Calculated properties

B2 TiRu (Pm-3m) was studied in r2SCAN meta-GGA, where its average volume per atom equals 14.4 Å³ per atom. As measured, it has a volume of 14.42 Å³/atom (diffraction).
Ni$_{3}$Se$_{2}$S (Cmcm) was studied in r2SCAN meta-GGA, where its heat of formation equals -0.38 eV atom⁻¹.
Within DFT (PBE), TiIrCoAl (P4mm) (remark: doubtful) is found to have a spin polarisation of the electronic states near the Fermi level of 43.76 %.
Within r2SCAN meta-GGA, RbO$_{3}$Br (R3m) is found to have an elastic modulus C$_{33}$ of 30.24 GPa, an elastic modulus C$_{44}$ of 15.96 GPa, a Poisson's ratio (Voigt–Reuss–Hill average) of 0.240, a polycrystalline longitudinal sound velocity of 3.300 km/s, an isotropic aggregate V$_{S}$ of 1.931 km/s and a θ$_{D}$ from the mean sound velocity of 243.8 K.
FeNi (C2/m) (biaxially strained by +0.75% in the (001) plane) was studied in DFT (PBEsol), where its length of lattice vector a equals 8.260 Å, its unit cell dimension b equals 2.496 Å, its unit-cell edge length c equals 4.299 Å, its ρ equals 8.736 g/cm3, its average nearest-neighbor distance equals 2.443 Å and its shortest Fe–neighbor distance in the first coordination shell equals 2.443 Å. In the lab, unstrained FeNi (tetrataenite, P4/mmm) shows a density of 8.275 g/cm³ (calculated from cell).
AlB$_{2}$P$_{3}$ (I$\bar{4}$m2) was studied in GW (G0W0 from PBE), where its calculated VBM–CBM gap equals 1.30 eV.
Ti$_{2}$O$_{3}$F (Imm2) was studied in r2SCAN meta-GGA, where its heat of formation equals -3.28 eV atom⁻¹.
Within PET-OMAD-S (machine-learned potential), CdZnSe2 (P-4m2) is found to have an average volume per atom of 25.1 Å³ per atom.
Within DFT (PBEsol), TiMo3 (P2/m) is found to have a frequency of the lowest Γ-point optical mode (negative values denote imaginary frequencies) of 185.7 cm⁻¹, an electron-phonon coupling strength λ of 0.443 and a mean free path of electrons at 300 K of 8.271 nm.
Ga$_{2}$ZnGeN$_{4}$ (P$\bar{4}$2m) was studied in HSE06 hybrid DFT, where its heat of formation equals -0.37 eV atom⁻¹.
Within r2SCAN meta-GGA, Ta$_{6}$Zr$_{2}$C$_{7}$ (Fm$\bar{3}$m) is found to have a magnetic moment of 0.00 μB per atom.
Within r2SCAN meta-GGA, GaPbF$_{7}$ (Imma) is found to have a magnetic moment of 0.00 μB per atom.